Calculations on HgZnSeTe [R3m, #160] with LDA yield an elastic stiffness constant C44 of 17.20 GPa, a Voigt-Reuss-Hill Poisson ratio ν_VRH of 0.349, a longitudinal wave speed cL in a polycrystal of 3.286 km s⁻¹, a vt (polycrystal) of 1.583 km s⁻¹ and a Debye temperature ΘD from the average sound velocity of 176.1 K.

Calculations on GaAl2NAs2 [I-4m2] with PBEsol yield an elastic stiffness constant C44 of 57.76 GPa, a Voigt-Reuss-Hill Poisson ratio ν_VRH of 0.281, an empirically predicted hardness HV of 7.317 GPa, a longitudinal wave speed cL in a polycrystal of 5.935 km s⁻¹, a vt (polycrystal) of 3.276 km s⁻¹ and a Debye temperature ΘD from the average sound velocity of 417.6 K.

Calculations on MoSi₃C₄ [P3m1, #156] with MACE-MPA-0 (machine-learned potential) yield an elastic stiffness constant C44 of 76.78 GPa, a Voigt-Reuss-Hill Poisson ratio ν_VRH of 0.268, a longitudinal wave speed cL in a polycrystal of 8.695 km s⁻¹, a vt (polycrystal) of 4.897 km s⁻¹ and a Debye temperature ΘD from the average sound velocity of 728.1 K.

Calculations on MoTiN₂ [R3m, #160] with PET-MAD-S 1.6 (machine-learned potential) yield an elastic stiffness constant C44 of 15.54 GPa, a Voigt-Reuss-Hill Poisson ratio ν_VRH of 0.418, a longitudinal wave speed cL in a polycrystal of 6.649 km s⁻¹, a vt (polycrystal) of 2.500 km s⁻¹ and a Debye temperature ΘD from the average sound velocity of 370.7 K.

With PET-OMAD-S (machine-learned potential), we obtain for PbFBr [P4/nmm, #129] an elastic stiffness constant C44 of 18.49 GPa, a Voigt-Reuss-Hill Poisson ratio ν_VRH of 0.329, a longitudinal wave speed cL in a polycrystal of 2.883 km s⁻¹, a vt (polycrystal) of 1.456 km s⁻¹ and a Debye temperature ΘD from the average sound velocity of 174.3 K.

With PET-OMAD-S (machine-learned potential), we obtain for scheelite-type BaWO₄ [I4₁/a, #88] an elastic stiffness constant C44 of 26.06 GPa, a highest Γ-point phonon frequency of the simulation cell of 909.7 cm-1, a Voigt-Reuss-Hill Poisson ratio ν_VRH of 0.321, a longitudinal wave speed cL in a polycrystal of 3.793 km s⁻¹, a vt (polycrystal) of 1.947 km s⁻¹ and a Debye temperature ΘD from the average sound velocity of 254.8 K.

Calculations on NbTaVC₂ [R3m, #160] with PET-OMAD-S (machine-learned potential) yield an elastic stiffness constant C44 of 92.26 GPa, a Voigt-Reuss-Hill Poisson ratio ν_VRH of 0.292, a longitudinal wave speed cL in a polycrystal of 6.183 km s⁻¹, a vt (polycrystal) of 3.350 km s⁻¹ and a Debye temperature ΘD from the average sound velocity of 490.1 K.

With PET-OMAD-S (machine-learned potential), we obtain for InAl2N3 [P3m1] an elastic stiffness constant C44 of 69.16 GPa, a Voigt-Reuss-Hill Poisson ratio ν_VRH of 0.290, an empirically predicted hardness HV of 12.54 GPa, a longitudinal wave speed cL in a polycrystal of 7.620 km s⁻¹, a vt (polycrystal) of 4.147 km s⁻¹ and a Debye temperature ΘD from the average sound velocity of 600.2 K.

Calculations on PtCuAl2 [P4/mmm] with PET-OMat-S (machine-learned potential) yield an elastic stiffness constant C44 of 70.94 GPa, a Voigt-Reuss-Hill Poisson ratio ν_VRH of 0.367, a longitudinal wave speed cL in a polycrystal of 4.766 km s⁻¹, a vt (polycrystal) of 2.187 km s⁻¹ and a Debye temperature ΘD from the average sound velocity of 304.2 K.

With PET-OMat-S (machine-learned potential), we obtain for HfZr₃Al₂C₂ [P3m1, #156] an elastic stiffness constant C44 of 83.61 GPa, a Voigt-Reuss-Hill Poisson ratio ν_VRH of 0.214, a longitudinal wave speed cL in a polycrystal of 6.095 km s⁻¹, a vt (polycrystal) of 3.676 km s⁻¹ and a Debye temperature ΘD from the average sound velocity of 468.6 K.

Calculations on BeHfSi [P6₃/mmc, #194] with PBEsol yield an elastic stiffness constant C44 of 148.2 GPa, a Voigt-Reuss-Hill Poisson ratio ν_VRH of 0.181, a longitudinal wave speed cL in a polycrystal of 6.113 km s⁻¹, a vt (polycrystal) of 3.815 km s⁻¹ and a Debye temperature ΘD from the average sound velocity of 521.7 K.

Calculations on KNbO2 [P63/mmc] with PET-OMAD-S (machine-learned potential) yield an elastic stiffness constant C44 of 67.31 GPa, a Voigt-Reuss-Hill Poisson ratio ν_VRH of 0.244, a longitudinal wave speed cL in a polycrystal of 6.889 km s⁻¹, a vt (polycrystal) of 4.009 km s⁻¹ and a Debye temperature ΘD from the average sound velocity of 571.7 K.

With PET-MAD-S 1.6 (machine-learned potential), we obtain for InScAl₂N₄ [R-3m, #166] an elastic stiffness constant C44 of 139.7 GPa, a Voigt-Reuss-Hill Poisson ratio ν_VRH of 0.226, a longitudinal wave speed cL in a polycrystal of 8.780 km s⁻¹, a vt (polycrystal) of 5.224 km s⁻¹ and a Debye temperature ΘD from the average sound velocity of 797.4 K.

Calculations on zinc-blende AlP with PBEsol yield an elastic stiffness constant C44 of 59.79 GPa, a Voigt-Reuss-Hill Poisson ratio ν_VRH of 0.275, an empirically predicted hardness HV of 6.945 GPa, a longitudinal wave speed cL in a polycrystal of 7.933 km s⁻¹, a vt (polycrystal) of 4.419 km s⁻¹ and a Debye temperature ΘD from the average sound velocity of 535.9 K. Experimentally, AlP (F-43m) has a microindentation hardness of 5.5 GPa and a Debye temperature of 687 K (300 K).

With PET-OMAD-S (machine-learned potential), we obtain for CdGeN2 [R3m] an elastic stiffness constant C44 of 44.51 GPa, a Voigt-Reuss-Hill Poisson ratio ν_VRH of 0.327, a longitudinal wave speed cL in a polycrystal of 5.417 km s⁻¹, a vt (polycrystal) of 2.745 km s⁻¹ and a Debye temperature ΘD from the average sound velocity of 385.6 K.

Calculations on TiNbC₂ [P4/mmm, #123] with PET-OMAD-S (machine-learned potential) yield an elastic stiffness constant C44 of 125.3 GPa, a Voigt-Reuss-Hill Poisson ratio ν_VRH of 0.242, a longitudinal wave speed cL in a polycrystal of 8.479 km s⁻¹, a vt (polycrystal) of 4.944 km s⁻¹ and a Debye temperature ΘD from the average sound velocity of 745.9 K.

Calculations on c-BN (at a pressure of 2 GPa) with PBEsol yield an elastic stiffness constant C44 of 461.8 GPa, a Voigt-Reuss-Hill Poisson ratio ν_VRH of 0.126, a longitudinal wave speed cL in a polycrystal of 16.10 km s⁻¹, a vt (polycrystal) of 10.54 km s⁻¹ and a Debye temperature ΘD from the average sound velocity of 1909 K. Measurements on BN (F-43m) at ambient pressure find a C44 of 480 GPa. Measurements on BN (cubic, F-43m) find a Poisson's ratio of 0.121 (298 K, isotropic aggregate average from single-crystal elastic constants). Measurements on BN (zinc blende, F-43m) at ambient pressure find a longitudinal speed of sound of 16000 m/s (orientational average, inelastic X-ray scattering) and a transverse speed of sound of 10780 m/s (average calculated from measured elastic moduli). Measurements on BN (zincblende, F-43m) at ambient pressure find a Debye temperature of 1700 K (derived from infrared spectrum, infrared spectroscopy).

Calculations on SnSi₃ [P-4m2, #115] with PBEsol yield an elastic stiffness constant C44 of 55.77 GPa, a Voigt-Reuss-Hill Poisson ratio ν_VRH of 0.247, an empirically predicted hardness HV of 6.942 GPa, a longitudinal wave speed cL in a polycrystal of 6.144 km s⁻¹, a vt (polycrystal) of 3.560 km s⁻¹ and a Debye temperature ΘD from the average sound velocity of 412.3 K.

Calculations on NaSnP [P6₃mc, #186] with PET-OMAD-S (machine-learned potential) yield an elastic stiffness constant C44 of 12.38 GPa, a Voigt-Reuss-Hill Poisson ratio ν_VRH of 0.254, a longitudinal wave speed cL in a polycrystal of 3.771 km s⁻¹, a vt (polycrystal) of 2.165 km s⁻¹ and a Debye temperature ΘD from the average sound velocity of 244.9 K.

With PET-MAD-S 1.6 (machine-learned potential), we obtain for ScInN2 [P-4m2] an elastic stiffness constant C44 of 70.77 GPa, a Voigt-Reuss-Hill Poisson ratio ν_VRH of 0.338, a longitudinal wave speed cL in a polycrystal of 6.243 km s⁻¹, a vt (polycrystal) of 3.090 km s⁻¹ and a Debye temperature ΘD from the average sound velocity of 417.6 K.

With PET-OMAD-S (machine-learned potential), we obtain for alpha-GeTe [R3m] (at 1.5 GPa) an elastic stiffness constant C44 of 46.97 GPa, a Voigt-Reuss-Hill Poisson ratio ν_VRH of 0.241, a longitudinal wave speed cL in a polycrystal of 3.589 km s⁻¹, a vt (polycrystal) of 2.096 km s⁻¹ and a Debye temperature ΘD from the average sound velocity of 236.1 K. In experiments on GeTe (R3m) at ambient pressure, the Poisson's ratio is 0.27 (resonant ultrasound spectroscopy at room temperature), the longitudinal speed of sound is 2.98 km/s (polycrystal, 300 K, resonant ultrasound) and the transverse speed of sound is 1.8 km/s (polycrystal, resonant ultrasound spectroscopy). In experiments on GeTe (trigonal, distorted NaCl, R3m) at ambient pressure, the Debye temperature is 205 K (calorimetric, three-dimensional Debye fit, 50 K to room temperature).

With PET-OMAD-S (machine-learned potential), we obtain for TiTaVAl₅ [P4/mmm, #123] an elastic stiffness constant C44 of 95.84 GPa and a Voigt-Reuss-Hill Poisson ratio ν_VRH of 0.247.

With PBEsol, we obtain for CuMgPdSn [F-43m, #216] an elastic stiffness constant C44 of 64.24 GPa and a Voigt-Reuss-Hill Poisson ratio ν_VRH of 0.372.

With rSCAN, we obtain for HfPtSi [F-43m, #216] an elastic stiffness constant C44 of 90.41 GPa, a Voigt-Reuss-Hill Poisson ratio ν_VRH of 0.315, a longitudinal wave speed cL in a polycrystal of 4.791 km s⁻¹, a vt (polycrystal) of 2.489 km s⁻¹ and a Debye temperature ΘD from the average sound velocity of 313.1 K.